DFT results

Crystal	Space group	Case	Functional	Remark	Result	measured
Li3MoF6	R3	-	a learned potential, quasi-harmonic to first order, at constant pressure, on a structure that the potential relaxed and DFT didn't	-	heat capacity at constant pressure at 300 K by a learned potential 215 J/(mol K)	-
L12-ordered AgAu3	-	-	PBEsol	-	mean linear thermal expansion coefficient at 300 K 14.63 10⁻⁶/K; mean Grüneisen parameter at 300 K 2.908; heat capacity at constant pressure at 300 K 102.24 J/(mol K); entropy at 298.15 K 182.72 J/(mol K)	-
TiTcB4	Immm	-	PBEsol, harmonic	-	ratio of the lowest phonon gap's upper edge to its lower (1 if there is no gap) by PBEsol 1.22; zero-point energy by PBEsol 92.2 meV per atom; vibrational entropy at 298 K by PBEsol 79.2 J/(mol K); harmonic heat capacity at 298 K by PBEsol 94.8 J/(mol K)	-
B2 YZn	Pm-3m	-	PBEsol, quasi-harmonic to first order, at constant pressure, with the electrons' part, if any	-	heat capacity at constant pressure at 300 K by PBEsol 50.8 J/(mol K)	-
B2 cobalt aluminide (CoAl)	Pm-3m	-	PBEsol	-	mean linear thermal expansion coefficient at 300 K 9.074 10⁻⁶/K; mean Grüneisen parameter at 300 K 1.666; heat capacity at constant pressure at 300 K 43.84 J/(mol K); entropy at 298.15 K 41.98 J/(mol K)	standard entropy = 54.4 J/(mol K) (cubic, 298 K)
half-Heusler TiIrSb	-	-	PET-OMAD-S (machine-learned potential)	-	lowest optical phonon at the zone centre (negative if imaginary) 181.1 cm⁻¹; mean linear thermal expansion coefficient at 300 K 2.362 10⁻⁶/K; mean Grüneisen parameter at 300 K 0.577; heat capacity at constant pressure at 300 K 70.38 J/(mol K); entropy at 298.15 K 100.20 J/(mol K)	-
zinc-blende ZnS	F-43m	-	PBEsol	-	mean linear thermal expansion coefficient at 300 K 6.282 10⁻⁶/K; mean Grüneisen parameter at 300 K 0.776; heat capacity at constant pressure at 300 K 45.10 J/(mol K); entropy at 298.15 K 58.58 J/(mol K)	linear thermal expansion coefficient = 7 10⁻⁶/K (zincblende), Grüneisen parameter = -0.14 (zincblende, low-temperature limit, from thermal expansion), heat capacity = 11 cal/(mol K) (sphalerite, 298 K), standard entropy = 57.74 J/(mol K) (sphalerite, 298 K)
CsCl-type CoGa	-	-	PBE	-	mean linear thermal expansion coefficient at 300 K 13.37 10⁻⁶/K; mean Grüneisen parameter at 300 K 2.161; heat capacity at constant pressure at 300 K 48.72 J/(mol K); entropy at 298.15 K 61.18 J/(mol K)	-
Rh5Zn2GaB2	P4/mbm	-	a learned potential, quasi-harmonic to first order, at constant pressure, on a structure that the potential relaxed and DFT didn't	-	heat capacity at constant pressure at 300 K by a learned potential 225 J/(mol K)	-
Ca2Bi	I4/mmm	-	PET-OMAD-S (machine-learned potential)	-	entropy at 298.15 K 126.93 J/(mol K)	-
LiTlO2	I41/amd	-	r²SCAN, harmonic, at constant volume	-	harmonic heat capacity at 298 K by r2SCAN 87.2 J/(mol K)	-
BiMg2AlO6	R3	-	PBEsol, quasi-harmonic to first order, at constant pressure, with the electrons' part, if any	-	heat capacity at constant pressure at 300 K by PBEsol 191 J/(mol K)	-
wolframite-type nickel molybdate (NiMoO4)	-	-	PBEsol, harmonic	-	ratio of the lowest phonon gap's upper edge to its lower (1 if there is no gap) by PBEsol 1.04; zero-point energy by PBEsol 70.6 meV per atom; vibrational entropy at 298 K by PBEsol 103.2 J/(mol K)	NiMoO4 (C2/m): standard entropy = 29.5 cal/(mol K) (298 K)
OsSb2Te	P21/c	element: Sb	r²SCAN+rVV10, harmonic, at constant volume	-	harmonic heat capacity at 298 K by r2SCAN 95.2 J/(mol K)	-
A15 niobium-tin	Pm-3n	-	PBEsol with the coupling to phonons	-	Sommerfeld coefficient γ 82.33 mJ/(mol K²)	Sommerfeld coefficient = 54 mJ/(mol K²) (sintered powder, in 52 kG field, extrapolated to 0 K)
Zn2Mn3O5	Cm	-	PET-OMat, quasi-harmonic to first order, at constant pressure, on a structure that the potential relaxed and DFT didn't	-	heat capacity at constant pressure at 300 K by a learned potential 210 J/(mol K)	-
rhombohedral aluminum carbide (Al4C3)	R-3m	-	PBEsol	-	entropy at 298.15 K 88.76 J/(mol K)	standard entropy = 89 J/(mol K) (trigonal, 298.15 K)
LiAsF6 (lithium hexafluoroarsenate)	R-3	-	PBEsol	doubtful	mean linear thermal expansion coefficient at 300 K 52.27 10⁻⁶/K; thermal expansion coefficient across the c axis at 300 K 66.54 10⁻⁶/K; thermal expansion coefficient along the c axis at 300 K 23.72 10⁻⁶/K; mean Grüneisen parameter at 300 K 0.964; heat capacity at constant pressure at 300 K 163.92 J/(mol K); entropy at 298.15 K 178.72 J/(mol K)	heat capacity = 162.5 J/(mol K) (298.15 K, adiabatic calorimetry), standard entropy = 173.4 J/(mol K) (298.15 K, adiabatic calorimetry)
rock-salt cesium bromide (CsBr)	Fm-3m	-	PET-OMAD-S (machine-learned potential)	-	mean linear thermal expansion coefficient at 300 K 39.12 10⁻⁶/K; mean Grüneisen parameter at 300 K 1.591; heat capacity at constant pressure at 300 K 52.32 J/(mol K); entropy at 298.15 K 117.82 J/(mol K)	CsBr (Pm-3m): Grüneisen parameter = 2 (283 K), heat capacity = 52.9 J/(mol K) (298 K), standard entropy = 113.1 J/(mol K) (298 K); CsBr (cubic, Pm-3m): linear thermal expansion coefficient = 47 10⁻⁶/K (273 K)
LiH3SeO5	Cc	-	a learned potential, harmonic, at constant volume, on a structure that the potential relaxed and DFT didn't	-	harmonic heat capacity at 298 K by a learned potential 137 J/(mol K)	-
NaCl-type rubidium bromide (RbBr)	-	-	PBEsol	-	mean linear thermal expansion coefficient at 300 K 39.03 10⁻⁶/K; mean Grüneisen parameter at 300 K 1.601; heat capacity at constant pressure at 300 K 52.18 J/(mol K); entropy at 298.15 K 108.16 J/(mol K)	linear thermal expansion coefficient = 38.3 10⁻⁶/K (298 K), Grüneisen parameter = 1.537 (rock salt, single crystal, 295 K), heat capacity = 51.4 J/(mol K) (283 K), standard entropy = 110 J/(mol K) (298 K)
RbNaMg2F6	R3	element: Na	r²SCAN, harmonic, at constant volume	-	harmonic heat capacity at 298 K by r2SCAN 215 J/(mol K)	-
CsLa2CuTeS3	Cmcm	-	PBEsol, quasi-harmonic to first order, at constant pressure, with the electrons' part, if any	-	heat capacity at constant pressure at 300 K by PBEsol 195.2 J/(mol K)	-
SrPbW2O8	I-4	-	PBEsol	-	mean electronic relative permittivity 4.368; mean linear thermal expansion coefficient at 300 K 12.68 10⁻⁶/K; mean Grüneisen parameter at 300 K 1.251; heat capacity at constant pressure at 300 K 236.6 J/(mol K); entropy at 298.15 K 306.8 J/(mol K); long-wavelength refractive index (mean over directions) 2.090	-